compound	space group	system	expt.	functional	remark	result
Co<sub>4</sub>Ga<sub>3</sub>Zn	P4/mmm, tetragonal	neutral Vac<sub>Co</sub> (next to 8 Ga), 32-atom cell, chemical potentials of the pure elements	-	PET-OMat-S (machine-learned potential)	-	formation energy 0.5 eV
B1 LiH (100)/cubic InP (110) interface	-	-	-	r²SCAN+rVV10 with HSE06 band edges	-	valence offset (film less substrate) -1.49 eV; conduction offset (film less substrate) 1.09 eV
C<sub>2</sub>CsO<sub>6</sub>Sm	C2/c, monoclinic	N<sub>O</sub>, Wyck. 8f, x/a = 0.09, y/b = 0.38, z/c = 0.1	-	r²SCAN with HSE06 band edges	-	zero phonon line (electron capture at charge 0) 3.31 eV; relaxation energy (electron capture at charge 0) 1.47 eV; mean phonon energy (electron capture at charge 0) 78 meV; emission peak if radiative (electron capture at charge 0) 1.84 eV; emission width at 300 K (electron capture at charge 0) 0.84 eV
dehydroxylated pyrophyllite (Al2Si4O11)	P-1	holes	-	HSE06 + SOC	The holes are so heavy that they may hop rather than move in bands, which the calculation assumes	Seebeck coefficient at 600 K (doping 1e+18 per cm³) 740 μV/K; Seebeck coefficient at 600 K (doping 1e+19 per cm³) 542 μV/K; Seebeck coefficient at 600 K (doping 1e+20 per cm³) 343 μV/K; Seebeck coefficient at 600 K (doping 1e+21 per cm³) 141 μV/K
Hg2Zn6S7Se	P3m1	-	-	MACE-MPA-0 (machine-learned potential)	-	elastic constant C44 20.27 GPa; Poisson's ratio (Hill average) 0.323; longitudinal speed of sound in a polycrystal 4.259 km/s; transverse speed of sound in a polycrystal 2.177 km/s; elastic Debye temperature 258.3 K
AlB2P3	Imm2	-	-	r2SCAN meta-GGA	-	density 2.73 g/cm³; energy above competing phases 196 meV/atom; cohesive energy 4.73 eV/atom
LaNiO<sub>3</sub>	R-3c, rhombohedral	-	-	r²SCAN+U	-	field gradient Vzz (La) 5.42 ×10²¹ V/m²; field gradient's asymmetry (La) 0.01; quadrupole coupling size (La) 27.0 MHz; highest NQR line (La) 5.78 MHz; field gradient Vzz (Ni) -0.34 ×10²¹ V/m²; field gradient's asymmetry (Ni) 0.00
BiCl<sub>6</sub>Mn	C2, monoclinic	-	-	HSE06 hybrid DFT	-	calculated layer band gap 1.80 eV
O<sub>12</sub>P<sub>2</sub>SSn<sub>2</sub>	Cc, monoclinic	-	-	r²SCAN shifted to the HSE06 gap	-	refractive index at 589 nm (nearly perpendicular to the bc plane) 1.61; refractive index at 589 nm (along b) 1.62; refractive index at 589 nm (at 9° from c) 1.62
AsCo<sub>2</sub>Ge	P2<sub>1</sub>/c, monoclinic	-	-	r2SCAN meta-GGA	-	volume 13 Å³/atom
Mn<sub>3</sub>NaO<sub>6</sub>	C2/m, monoclinic	(010) surface, 4.2 Å slab	-	DFT (PBEsol)	-	largest spin moment on one atom 2.757 μB
zinc-blende HgSe	F-43m	-	zone-centre TO phonon = 121 cm⁻¹ (cubic)	BLYP	-	TO phonon at Γ 96.3 cm⁻¹
Cs<sub>3</sub>N<sub>11</sub>P<sub>6</sub>	P4<sub>1</sub>32, cubic	evaluated at temperature T = 600 K	-	r2SCAN meta-GGA	-	lattice thermal conductivity 2.0 W/(m K); isotopically pure lattice thermal conductivity 2.0 W/(m K); lattice thermal conductivity in 100 nm grains 1.7 W/(m K); lattice thermal diffusivity 0.89 mm²/s; isochoric heat capacity 2.28 MJ/(m³ K); heat capacity weighted anharmonic linewidth percent of frequency 1.4
Ba<sub>5</sub>I<sub>5</sub>Tl	C2/m, monoclinic	-	-	r²SCAN+rVV10	-	plasma frequency 0.66 eV; rms Fermi velocity 2.04 ×10⁵ m/s; resistivity times mean free path 253 ×10⁻¹⁶ Ω m²; lowest plasma frequency 0.61 eV; highest plasma frequency 0.70 eV; resistivity times mean free path along best axis 222 ×10⁻¹⁶ Ω m²
CoBe4Al	F-43m	-	-	r2SCAN meta-GGA	-	density 3.87 g/cm³; energy above competing phases -139 meV/atom; cohesive energy 4.25 eV/atom
Bi<sub>6</sub>CoO<sub>16</sub>S<sub>2</sub>	C2, monoclinic	-	-	r²SCAN+U and HSE06	-	elastic constant (C11) 70.8 GPa; elastic constant (C12) 27.4 GPa; elastic constant (C13) 44.1 GPa; elastic constant (C22) 89.1 GPa; elastic constant (C23) 28.3 GPa; elastic constant (C33) 115 GPa
In5GaP6	P3m1	-1% biaxial strain in the (0001) plane	-	r2SCAN meta-GGA	-	calculated smallest direct gap 0.911 eV
F<sub>5</sub>H<sub>4</sub>K	C2/c, monoclinic	-	-	r2SCAN meta-GGA	-	lattice constant a 8.809 Å; lattice constant b 12.80 Å; lattice constant c 6.229 Å
S<sub>2</sub>Se<sub>2</sub>SnSr<sub>2</sub>	Ama2, orthorhombic	-	-	PBEsol, with the gap widened to HSE06's	-	electronic permittivity with the gap widened to HSE06's 5.2; static permittivity with the gap widened to HSE06's 12.1
LiNaNb<sub>2</sub>O<sub>6</sub>	Pmm2, orthorhombic	-	-	SevenNet-l3i5 (machine-learned potential)	-	formation energy -2.4 eV/atom
Fe<sub>2</sub>B<sub>2</sub>O<sub>5</sub> (iron pyroborate)	P-1, triclinic	-	band gap = 3.6 eV (absorption edge from diffuse reflectance)	PBEsol+DMFT at 600 K, paramagnetic	-	largest instantaneous local moment along one axis by DMFT 3.89 μB; paramagnet's largest lasting local moment along one axis by DMFT 3.88 μB; gap of the paramagnet by DMFT 3.8 eV
C10H6N2S2	C2/c	-	-	r²SCAN+rVV10 shifted to the HSE06 gap	-	refractive index at long wavelengths 1.98; electronic permittivity 3.93; refractive index at 589 nm 2.07; birefringence at long wavelengths 0.480; birefringence at 589 nm 0.550; onset of direct absorption at 1 per μm 3.19 eV
BaGa<sub>2</sub>MgPd<sub>2</sub>	P-3m1, trigonal	-	-	r2SCAN meta-GGA	-	width of hyperbolic range 0.00 eV; mean interband ε2 from 800 to 2500 nm 24
Li<sub>2</sub>MgSi	P-43m, cubic	Al<sub>Si</sub>, in the growth limit that most favours this defect	-	r²SCAN with HSE06 band edges	-	formation energy with Fermi level at valence band top (charge 0) 0.75 eV; formation energy with Fermi level at valence band top (charge -1) 0.75 eV
Ca<sub>4</sub>N<sub>4</sub>Si	P2<sub>1</sub>/c, monoclinic	-	-	r2SCAN meta-GGA	-	rms displacement at 298 K (N, a) 0.086 Å; rms displacement at 298 K (N, b) 0.080 Å; rms displacement at 298 K (N, c) 0.088 Å
Cd<sub>4</sub>SeTe<sub>3</sub>	R3m, rhombohedral	electron transport	-	HSE06 + SOC	-	Seebeck coefficient at 900 K (doping 1e+18 per cm³) -364 μV/K; Seebeck coefficient at 900 K (doping 1e+19 per cm³) -183 μV/K; Seebeck coefficient at 900 K (doping 1e+20 per cm³) -64 μV/K
AlMo7	P4/mmm	-	-	r2SCAN meta-GGA	-	lowest optical phonon at the zone centre (negative if imaginary) 146.6 cm⁻¹
C<sub>5</sub>TaW<sub>2</sub>Zr<sub>2</sub>	P3m1, trigonal	-	-	r2SCAN meta-GGA	-	density 11.49 g/cm³; cohesive energy 7.85 eV/atom; states at Fermi level 0.318 per eV per atom
S<sub>8</sub>TiZr<sub>3</sub>	R-3m, rhombohedral	-	-	r²SCAN+rVV10	-	highest phonon frequency 362 cm-1; highest longitudinal phonon frequency at gamma 359 cm-1; mean phonon frequency 219 cm-1; Debye temperature of the mean phonon frequency 421 K; widest phonon gap 0 cm-1; zero point energy 40.8 meV/atom
Ba<sub>2</sub>SiS<sub>4</sub> (barium thiosilicate)	P2<sub>1</sub>/m, monoclinic	-	-	r²SCAN+rVV10	-	field gradient Vzz (Si) 0.56 ×10²¹ V/m²; field gradient's asymmetry (Si) 0.83
Nb<sub>2</sub>O<sub>15</sub>P<sub>4</sub>	P2<sub>1</sub>, monoclinic	N<sub>O</sub>, site 2a: 0.48 0.77 0.72	-	r²SCAN with HSE06 band edges	-	transition level above valence band (+2/+1) 1.54 eV; transition level below conduction band (+2/+1) 3.80 eV; transition level above valence band (+1/-1) 2.66 eV; transition level below conduction band (+1/-1) 2.68 eV
BaCuLaSi<sub>3</sub>	Fmmm, orthorhombic	-	-	r2SCAN meta-GGA	-	reflectance (450 nm) 42 %; reflectance (550 nm) 46 %; reflectance (633 nm) 41 %; reflectance (650 nm) 40 %